Within DFT-r2SCAN, rhombohedral Ba2NF [R-3m] is found to have a cell volume per atom of 23 A^3/atom. Within DFT-r2SCAN, Na2ZnH4 [Fddd] is found to have a ρ_calc of 2.16 g/cm³, a formation energy with respect to competing phases of -26 meV/atom and an E_coh per atom of 2.08 eV per atom. Within DFT (LDA), monoclinic Al2Ga2SiO8 [C2/m] is found to have a theoretical energy gap of 3.3 eV. β1-NiZn [P4/mmm] was studied in DFT-PBEsol, where its stiffness matrix element C13 equals 157.0 GPa, its stiffness matrix element C33 equals 200.8 GPa, its stiffness matrix element C44 equals 122.5 GPa, its Poisson's ratio (Voigt–Reuss–Hill average) equals 0.319, its polycrystalline longitudinal elastic wave velocity v_l equals 5.462 km s⁻¹ and its polycrystalline shear wave velocity equals 2.818 km s⁻¹. cubic LaRh3Si [Pm-3m] was studied in DFT-PBE, where its total magnetic moment per atom equals 0.0 μB/atom. Cs3IO5 [Cmcm] was studied in DFT-HSE06, where its theoretical energy gap equals 4.1 eV. Within DFT-PBE, the V_{Sn}⁰ defect in monoclinic GeSnO4 [P21/c] (36-site supercell) is found to have a net spin magnetic moment per cell of 3.926 μ_B and a maximum local spin moment of 0.557 μ_B. Within DFT-PBEsol, tetragonal MgHgS2 [P-4m2] (biaxial ε_∥ = +1%, (001) plane) is found to have a CBM effective mass of 0.14 m_0. Within r2SCAN+rVV10, triclinic Co2O2(OH)2·H2O [P1] (without spin polarization) is found to have a theoretical energy gap of 2.0 eV. tetragonal NaBaSb [P4/nmm] was studied in DFT-r2SCAN, where its enthalpy of formation equals -1.1 eV per atom. Within GW (G0W0 from PBE), zinc-blende boron nitride (biaxial ε_∥ = -3%, (001) plane) is found to have a theoretical smallest direct gap of 11.07 eV. When BN (hexagonal (h-BN), P63/mmc) is measured, the smallest direct gap is 6.4 eV (film, 300 K, photocurrent spectroscopy). Within DFT-PBEsol, AlB2-type TiB2 [P6/mmm] (-2.4% uniaxial strain along [1-100]) is found to have a D(E) averaged from about 0.2 eV below to about 0.2 eV above E_F of 0.122 states/eV per atom, a directionally averaged bare plasma frequency of 3.715 eV, an orientation-averaged ρλ product of 22.97 10⁻¹⁶ Ω m², a strain-induced change in total energy of 10.21 meV/atom and a uniaxial stress (tension positive) of -16.50 GPa.